Computed values

monoclinic Pt3P2 (C2/c); r²SCAN; interband ε2 (0.5 eV) 56; interband ε2 (0.75 eV) 54; interband ε2 (1 eV) 45; interband ε2 (1.25 eV) 36; interband ε2 (1.5 eV) 30; interband ε2 (2 eV) 22
tetragonal Li2TcF6 (P42/mnm); HSE06; calculated band gap 4.37 eV
orthorhombic Ba2ZnS3(001) surface (Pnma), Zn-terminated, with S beneath, from the bulk band edges; r2SCAN+rVV10; surface ionization energy 5.60 eV
orthorhombic ZnSe (Cmc21); PET-OMat-S+D3(BJ) (machine-learned potential); volume 22.7 Å³ per atom [experiment: ZnSe (F-43m): volume = 22.55 Å³/atom (diffraction)]
triclinic BaCuO4 (P-1); r²SCAN; volume 14.3 Å³ per atom
NiAs-type PtSn (P63/mmc); TM; volume 19.9 Å³ per atom [experiment: volume = 19.78 Å³/atom (diffraction)]
orthorhombic Sc2Pd5Ga (Pbam); r²SCAN; bulk modulus 150 GPa
L12 ZrRh3 (Pm-3m); r2SCAN+D3; energy of formation -0.75 eV per atom
trigonal CaSc2S3(10-11) surface (P-3m1), terminated by half a plane of Ca, with S beneath; r²SCAN; tensile surface stress averaged over directions 0.8 N/m
tetragonal Rb2AuH5 (I4mm); HSE06; lowest optical phonon at the zone centre (negative if imaginary) 60.20 cm⁻¹
PbS (100) [Fm-3m] covered by TaB2 (10-11) [P6/mmm]; r2SCAN+rVV10; shortest distance across 1.91 Å; interface dipole 0.857 eV
triclinic AgAlCl3Br (P1); SevenNet-0+D3(BJ) (machine-learned potential); lowest optical phonon at the zone centre (negative if imaginary) 29.53 cm⁻¹
chalcopyrite ZnGeSb2(114) surface; r²SCAN; surface energy 0.59 J/m²
monoclinic Cs2MgI4 (P21/m); PET-MAD-S 1.6+D3(BJ) (machine-learned potential); bulk modulus 9 GPa
triclinic La4Bi2O9 (P1), electron transport; HSE06 + spin-orbit coupling; Seebeck coefficient at 600 K (doping 1e+18 per cm³) -643 μV/K; Seebeck coefficient at 600 K (doping 1e+19 per cm³) -446 μV/K; Seebeck coefficient at 600 K (doping 1e+20 per cm³) -252 μV/K; Seebeck coefficient at 600 K (doping 1e+21 per cm³) -87 μV/K
triclinic Nb2MoO8 (P1), H at an interstitial site (H_i); DD-RSH-CAM; transition level above valence band (+1/0) 4.18 eV; transition level below conduction band (+1/0) 0.19 eV